Computed values

Q: What does DFT-r2SCAN give for Fe2Ni5Cu in I4/mmm?
A: The colour parameter L* is 85, the colour parameter a* is -1, the CIELAB b* is 0.00 and the CIE 1976 a,b chroma is 1.

Q: What does HSE06+BSE give for orthorhombic CH4N2Se in Pnma?
A: The binding energy E_bind of the lowest momentum-direct exciton is 1.440 eV, the energy of the first bright exciton is 3.276 eV and the index of refraction at 589 nm (excitons included) is 2.012.

Q: What does DFT-HSE06 give for orthorhombic lanthanum oxide nitrate (LaO(NO3)) in Pcca?
A: The calculated E_g (monolayer) is 5.03 eV.

Task: estimate the DFT-r2SCAN result for tetragonal Ca2InBiN (calcium indium bismuth nitride) in P4/mmm.
Answer: average QTAIM atomic volume of Ca 13.9 Å^3, average QTAIM atomic volume of In 23.9 Å^3, average QTAIM atomic volume of Bi 45.3 Å^3 and average QTAIM atomic volume of N 16.9 Å^3

Q: What does HSE06 + SOC give for n-type conduction in monoclinic Cu2Al2Se3S in C2?
A: The thermoelectric power (TEP) at room temperature with doping of 1e+18 per cubic centimetre is -280 μV/K, the thermoelectric power (TEP) at room temperature with doping of 1e+19 per cubic centimetre is -111 μV/K and the thermoelectric power (TEP) at room temperature with doping of 1e+20 per cubic centimetre is -36 μV/K.

Task: estimate the r2SCAN+rVV10 result for monoclinic C11H21NO4 in P2_1.
Answer: N-site V_zz -9.97 ×10²¹ V/m², electric field gradient asymmetry η at the nitrogen nucleus 0.07, magnitude of the N quadrupole coupling constant 4.93 MHz and N NQR frequency ν_NQR (highest line) 3.79 MHz

Task: estimate the DFT-r2SCAN result for monoclinic La-Ag-Zn compound La8Ag2Zn in C2/m.
Answer: elastic stiffness C46 -0.6 GPa

Q: What does r2SCAN+U give for monoclinic CaV2O4 (calcium vanadium oxide) in P2_1/c?
A: The bulk modulus K is 183 GPa.

Task: estimate the SevenNet-0 (machine-learned potential) result for tetragonal plutonium oxide chloride (PuOCl) in P4/nmm.
Answer: V/N 18 Å^3/atom
Experimentally, it has a volume of 18.22 Å³/atom (diffraction).

Task: estimate the HSE12s result for tetragonal Mo-W-Co compound Mo5WCo2 in P-4m2.
Answer: calculated electronic band gap 0.0 eV

Task: estimate the DFT-r2SCAN result for a neutral Si vacancy (site 3 of 4) in orthorhombic Si7C5Ge2 in Imm2 (28-atom cell, from the pure elements).
Answer: defect formation enthalpy ΔH_f 0.8 eV

Task: estimate the MACE-MPA-0 (machine-learned potential) result for tetragonal V-Rh-Cd compound V5RhCd2 in P-4m2.
Answer: stiffness matrix element C44 10.07 GPa and isotropic Poisson ratio (VRH) 0.410

Task: estimate the DFT-r2SCAN result for 57R-carborundum.
Answer: calculated electronic band gap 2.2 eV
In experiments on SiC (hexagonal, P63mc), the band gap is 3.0 eV (293 K).

Q: What does DFT-r2SCAN give for monoclinic CaPt2Si3 (calcium platinum silicide) in C2/m?
A: The electronic density of states N(E_F) with SO coupling is 0.21 per eV per atom and the cohesive energy with SOC is 5.12 eV atom⁻¹.

Task: estimate the r2SCAN+rVV10 with HSE06 band edges result for As on S's site in NbS3 in P21/c (site 4e at 0.13 0.07 0.92, in the growth that favours it most).
Answer: formation energy E_f of the defect with charge +1 for a Fermi level at the top of the valence band 0.26 eV, formation energy E_f of the defect with charge 0 for a Fermi level at the top of the valence band 0.82 eV and formation energy E_f of the defect with charge -1 for a Fermi level at the top of the valence band 1.80 eV

Q: What does DFT-PBEsol give for tetragonal LiZn2GaS4 (lithium zinc gallium sulfide) in I-42m (-0.8% biaxial strain in the (100) plane)?
A: The calculated minimum vertical band gap is 2.511 eV.

Q: What does r2SCAN+rVV10 with HSE06 band edges give for a H interstitial defect in monoclinic diarsenic triselenide (As2Se3) in C2/m?
A: The trap level E_t − E_v (+/−) is 0.70 eV and the trap depth E_c − E_t (+/−) is 0.35 eV.

Task: estimate the DFT-PBEsol result for orthorhombic Al2Ga3Sb3Se3 in Pmm2.
Answer: formation energy per atom -0.3 eV atom⁻¹

Task: estimate the PET-MAD-S 1.6+D3(BJ) (machine-learned potential) result for orthorhombic Y2InGaN4 (yttrium indium gallium nitride) in Amm2.
Answer: lowest optical phonon frequency at Γ (imaginary shown as negative) 58.60 1/cm

Task: estimate the DFT-r2SCAN result for a (11-1) slab of monoclinic MnFeSi2 (manganese iron silicide) in P2_1.
Answer: surface energy per unit area 2.0 J/m2

Q: What does r2SCAN+U give for trigonal Cr2TaO6 (chromium tantalum oxide) in P-31m?
A: The electronic density of states N(E_F) with SO coupling is 0.50 per eV per atom.

Q: What does DFT-r2SCAN give for MnScN2 in C2/m?
A: The formation energy per atom is -1.3 eV atom⁻¹.

Task: estimate the r2SCAN + SOC result for trigonal Cs3ScV2O8 (cesium scandium vanadium oxide) in P-3m1.
Answer: valence-band spin splitting 0.00 meV, linear-in-k valence-band spin-splitting parameter 0.00 eV Å, magnitude of the conduction-band spin splitting 0.00 meV and conduction band spin splitting parameter α_c 0.00 eV Å

Q: What does DFT-r2SCAN give for a (02-21) slab of trigonal V3GaSi5 (vanadium gallium silicide) in P3_121?
A: The work function φ is 4.5 eV.

Q: What does DFT-HSE06 give for tetragonal LiZn2ScSe4 (lithium zinc scandium selenide) in I-42m (on the lattice of LiZn2GaSe4)?
A: The average nearest-neighbor distance ⟨d_NN⟩ is 2.459 Å and the Sc-site bond length averaged over the 4 nearest neighbours is 2.537 Å.

Task: estimate the r2SCAN+rVV10 result for F-43m InAs(110) on Pnnm RuSb2(010).
Answer: work of interfacial separation 1.22 J/m2, shortest interfacial contact distance 2.60 Å and interface dipole Δ -0.0925 eV

Q: What does r2SCAN+U give for rhombohedral ZnTi2(PO4)3 in R-3c?
A: The V/N is 12 Å^3/atom.

Q: What does r2SCAN+U give for Rb3Co(NO3)Cl4 in Pnma?
A: The energy above the convex hull is 0.0 meV atom⁻¹ and the theoretical density is 2.91 g/cm3.

Q: What does HISS give for S-site Te in a sheet of InBiS (indium bismuth sulfide) (1 in 12)?
A: The EA is 3.2 eV.

Q: What does r2SCAN+rVV10 give for triclinic C23H32O6 in P1?
A: The shear modulus is 5.7 GPa, the elastic modulus (E) is 15.3 GPa, the Poisson's coefficient ν is 0.35, the theoretical density is 1.40 g/cm3, the bulk modulus is 14.0 GPa and the universal anisotropic index is 4.3.

Task: estimate the EAM (force field) result for rhombohedral Ta-Co-Ag compound Ta4Co7Ag in R-3m (-2% uniaxial strain along [1-100]).
Answer: V/N 14 Å^3/atom

Q: What does DFT-PBEsol give for tetragonal Ni-Ag compound Ni5Ag in P4/mmm (on the lattice of Pd5Ag) (remark: doubtful: a control may not isolate what it is meant to, or may not be quite as described)?
A: The lowest optical phonon frequency at Γ (imaginary shown as negative) is -61.74 1/cm.